First-principles data

formula & symmetry & system & lab value & method & remark & result \\
\hline
praseodymium oxybromide & P4/nmm & - & - & DFT (r2SCAN) & - & static relative permittivity 12.6 \\
Nb4MnSi & P4/mcc & - & - & r2SCAN + SOC & - & m$_{L}$(Nb) with spins along the c direction -0.002 μB; m$_{orb}$(Nb) for M ∥ a -0.002 μB \\
ZrTiGe & I4/mmm & - & - & DFT (r2SCAN) & - & ΔH$_{f}$ -0.82 eV/atom \\
a-Sn-Zn-W-O (cation ratio Sn:Zn:W = 52:35:13) & - & - & - & r2SCAN+rVV10 & a learned potential made the glass; this method failed its lab check; its conductivities tend to be low & 100 K thermal conductivity by the Allen-Feldman (AF) method 0.431 W/m-K; 150 K thermal conductivity by the Allen-Feldman (AF) method 0.569 W/m-K; 200 K thermal conductivity by the Allen-Feldman (AF) method 0.663 W/m-K; 250 K thermal conductivity by the Allen-Feldman (AF) method 0.729 W/m-K; 400 K thermal conductivity by the Allen-Feldman (AF) method 0.832 W/m-K; 500 K thermal conductivity by the Allen-Feldman (AF) method 0.864 W/m-K \\
diamond(110) with a ScGa$_{2}$ overlayer & - & - & - & r2SCAN with HSE06 band edges & this method failed its lab check & Schottky barrier Φ$_{n}$ 4.04 eV; Schottky barrier Φ$_{p}$ 1.26 eV \\
YbPO4 & I41/amd & - & volume = 11.52 Å³/atom (diffraction) & revPBE & - & mean atomic volume 12.5 Å^3/atom \\
CdSnSbP (1 1 0) & Cc & terminated by a half-occupied layer of Sb over Cd, from the bulk band edges & - & hybrid DFT (HSE06) & - & E$_{vac}$ − E$_{CBM}$ 4.17 eV \\
Cs$_{2}$TiGe$_{3}$O$_{9}$ & P6$_{3}$/m & - & - & DFT (r2SCAN) & - & nearest-neighbour bond length d(Ge–O) 1.72 Å; nearest-neighbour bond length d(Ti–O) 1.96 Å; nearest-neighbour bond length d(Cs–O) 3.10 Å \\
ZnGeSiO$_{5}$ & C2/c & - & - & DFT (r2SCAN) & - & theoretical density 4.77 g cm⁻³; energy relative to the most stable decomposition products 48 meV/atom; E$_{coh}$ 5.22 eV/atom \\
Hf$_{2}$PdAl$_{2}$ & P4/mbm & - & - & DFT (r2SCAN) & - & average interband ε₂ between 800 and 2500 nm 25 \\
cobalt antimony sulfide & P2$_{1}$3 & at 600 K & - & DFT (r2SCAN) & - & size of cubic forces relative to harmonic forces in per cent for classical thermal motion 18; 100 × τ$_{4ph}$⁻¹/τ$_{total}$⁻¹ for heat-carrying modes 5; 100 × κ$_{C}$/(κ$_{P}$ + κ$_{C}$) 2 \\
Pb$_{2}$Ti$_{3}$O$_{8}$ & C2/m & - & - & hybrid DFT (HSE06) & - & magnetization M 0.00 Bohr magnetons per atom \\